DFT results

## rhombohedral Br2 N1 Na1 Rb4 (R-3m)
DFT-PBEsol results
average volume per atom: 33.7 Å^3/atom

## MgCr2O4 (Cmcm)
r2SCAN+D4 results
spin moment at the Cr site: 2.33 Bohr magnetons
experiment: MgCr2O4 (I41/amd): ordered moment = 1.94 μB (for Cr, neutron diffraction)

## PbZrO3 (Cm)
DFT-r2SCAN results
formation energy relative to the convex hull: 38 meV per atom
cohesive energy per atom: 6.11 eV/atom
mass per unit volume: 7.89 g/cm^3
formation enthalpy with spin-orbit coupling: -2.645 eV/atom
experiment: PbZrO3 (Pbam): density = 8.3 g/cm³

## alpha-PbO2-type zinc difluoride, mobile holes (h⁺)
r2SCAN + spin-orbit coupling results
Seebeck coefficient α for a doping density of 1e+18/cm³ at 900 K: 940 uV/K
Seebeck coefficient α for a doping density of 1e+19/cm³ at 900 K: 742 uV/K
Seebeck coefficient α for a doping density of 1e+20/cm³ at 900 K: 543 uV/K
Seebeck coefficient α for a doping density of 1e+21/cm³ at 900 K: 344 uV/K

## hexagonal Th-Pt-Ga compound ThPtGa (P-62m)
DFT-r2SCAN results
ωp: 2.83 eV
vF,rms: 4.27 ×10⁵ m/s
resistivity–mean free path product (ρλ): 31.0 ×10⁻¹⁶ Ω m²
ħω_p,min: 2.35 eV
ħω_p (max): 3.60 eV
product of bulk resistivity and mean free path (ρ0λ) along the optimal axis: 21.2 ×10⁻¹⁶ Ω m²

## tetragonal copper indium selenide Cu5InSe4 (P-4)
r2SCAN+rVV10 results
enthalpy of formation: -0.22 eV/atom

## tetragonal Pd-Au-Mg compound PdAuMg (I4mm)
SOGGA11 results
theoretical energy band gap: 0.00 eV

## monoclinic cobalt vanadium sulfide CoV2S4 (C2/m)
DFT-HSE06 results
hole effective mass along the heaviest direction: 2.6 m₀
m*_DOS,h: 1.2 m₀
effective density of states for holes at room temperature: 3.3e+19 cm^-3